First-principles data

CaLaZn in I4mm; r2SCAN meta-GGA; resistivity from phonons at 300 K (in the basal plane): 78.58 μΩ cm; resistivity from phonons at 300 K (along c): 316.3 μΩ cm; electron-phonon coupling constant λ: 0.682; electrons' mean free path at 300 K: 2.378 nm
Zr3AlC2 MAX phase; DFT (PBEsol); resistivity from phonons at 300 K (in the basal plane): 19.27 μΩ cm; resistivity from phonons at 300 K (along c): 101.0 μΩ cm; electron-phonon coupling constant λ: 0.312; electrons' mean free path at 300 K: 8.935 nm
Ti3HfCN3 in P4mm, no. 99; r2SCAN meta-GGA; resistivity from phonons at 300 K (in the basal plane): 27.26 μΩ cm; resistivity from phonons at 300 K (along c): 95.87 μΩ cm; electron-phonon coupling constant λ: 0.821; electrons' mean free path at 300 K: 2.973 nm
V2Ta in P-3m1, on the lattice of V2W; r2SCAN meta-GGA; resistivity from phonons at 300 K (in the basal plane): 40.30 μΩ cm; resistivity from phonons at 300 K (along c): 31.95 μΩ cm; electron-phonon coupling constant λ: 1.523; electrons' mean free path at 300 K: 1.523 nm
Ir, under biaxial strain of +0.8% in the (111) plane; DFT (PBEsol); resistivity from phonons at 300 K (in the basal plane): 4.561 μΩ cm; resistivity from phonons at 300 K (along c): 4.601 μΩ cm; electron-phonon coupling constant λ: 0.410; electrons' mean free path at 300 K: 8.700 nm [measured: unstrained Ir (Fm-3m): resistivity = 5.29 μΩ cm (electrical conductivity), electron–phonon coupling constant = 0.34 (by McMillan's formula, inverted McMillan formula from Tc and the Debye temperature); unstrained Ir (fcc, Fm-3m): resistivity = 5.3 μΩ cm (273 K)]
Ti3ZnAl3Si2 in P-62m, no. 189; r2SCAN meta-GGA (remark: doubtful); resistivity from phonons at 300 K (in the basal plane): 117.3 μΩ cm; resistivity from phonons at 300 K (along c): 146.0 μΩ cm; electron-phonon coupling constant λ: 0.543; electrons' mean free path at 300 K: 2.741 nm
Pd5In in R32, no. 155; r2SCAN meta-GGA; resistivity from phonons at 300 K (in the basal plane): 6.798 μΩ cm; resistivity from phonons at 300 K (along c): 12.47 μΩ cm; electron-phonon coupling constant λ: 0.152; electrons' mean free path at 300 K: 16.12 nm
RuNi3Si8 in Pm-3m, no. 221, +2.4% (001) biaxial strain, out-of-plane dimension fixed; DFT (PBEsol); resistivity from phonons at 300 K (in the basal plane): 14.54 μΩ cm; resistivity from phonons at 300 K (along c): 14.83 μΩ cm; electron-phonon coupling constant λ: 0.264; electrons' mean free path at 300 K: 14.58 nm
SrMgTiPt2 in I-4m2, no. 119; r2SCAN meta-GGA; resistivity from phonons at 300 K (in the basal plane): 46.95 μΩ cm; resistivity from phonons at 300 K (along c): 71.18 μΩ cm; electron-phonon coupling constant λ: 0.338; electrons' mean free path at 300 K: 4.151 nm
Ca2Pt3Sn in R-3m; r2SCAN meta-GGA; resistivity from phonons at 300 K (in the basal plane): 25.74 μΩ cm; resistivity from phonons at 300 K (along c): 9.908 μΩ cm; electron-phonon coupling constant λ: 0.365; electrons' mean free path at 300 K: 8.314 nm
VMo in P4/nmm, no. 129, 2:2 superlattice; DFT (PBEsol); resistivity from phonons at 300 K (in the basal plane): 5.822 μΩ cm; resistivity from phonons at 300 K (along c): 6.298 μΩ cm; electron-phonon coupling constant λ: 0.303; electrons' mean free path at 300 K: 11.17 nm
BaCuSi in P63/mmc; DFT (PBEsol); resistivity from phonons at 300 K (in the basal plane): 22.55 μΩ cm; resistivity from phonons at 300 K (along c): 92.58 μΩ cm; electron-phonon coupling constant λ: 0.486; electrons' mean free path at 300 K: 4.779 nm
BaPdAlSi2 in I-4m2, on the lattice of CaPdAlSi2; r2SCAN meta-GGA; resistivity from phonons at 300 K (in the basal plane): 12.75 μΩ cm; resistivity from phonons at 300 K (along c): 25.11 μΩ cm; electron-phonon coupling constant λ: 0.247; electrons' mean free path at 300 K: 14.12 nm
NbNi2Si2 in P4/mbm; r2SCAN meta-GGA; resistivity from phonons at 300 K (in the basal plane): 51.60 μΩ cm; resistivity from phonons at 300 K (along c): 21.09 μΩ cm; electron-phonon coupling constant λ: 0.685; electrons' mean free path at 300 K: 4.193 nm
AgTi4SnC2 in P-6m2, no. 187, using the MgTi4SnC2 cell parameters; r2SCAN meta-GGA; resistivity from phonons at 300 K (in the basal plane): 30.05 μΩ cm; resistivity from phonons at 300 K (along c): 205.9 μΩ cm; electron-phonon coupling constant λ: 0.492; electrons' mean free path at 300 K: 5.700 nm
Y3LiNiCuAl3 in P-6, no. 174; r2SCAN meta-GGA; resistivity from phonons at 300 K (in the basal plane): 52.88 μΩ cm; resistivity from phonons at 300 K (along c): 41.27 μΩ cm; electron-phonon coupling constant λ: 0.440; electrons' mean free path at 300 K: 3.673 nm